Laboratory data

## RhTe2 (CdI2 type, P-3m1, Z = 1, high-temperature form, quenched from 1200 C, X-ray diffraction)
Experimental results
unit cell volume: 71.99 Å³, or 24.00 Å³ per atom

## Ho5Ni2Sb (I4/mcm, Z = 4)
Experimental results
unit cell volume: 763.2 Å³, or 23.85 Å³ per atom

## LaCoGe (P4/nmm, Z = 2, diffraction)
Experimental results
unit cell volume: 123.6 Å³, or 20.60 Å³ per atom

## ZnPd (P4/mmm, 2 atoms per cell, diffraction)
Experimental results
unit cell volume: 28.12 Å³, or 14.06 Å³ per atom

## YGa2Ni (Cmcm, 16 atoms per cell, diffraction)
Experimental results
unit cell volume: 274.8 Å³, or 17.18 Å³ per atom

## Ba2CaB6O12 (R-3, hexagonal axes, 63 atoms per cell, diffraction)
Experimental results
unit cell volume: 786 Å³, or 12.48 Å³ per atom

## KCu3S2ClO9 (Pna21, Z = 4, diffraction)
Experimental results
unit cell volume: 876.9 Å³, or 13.70 Å³ per atom

## ErAuPb (F-43m, 12 atoms per cell)
Experimental results
unit cell volume: 300 Å³, or 25.00 Å³ per atom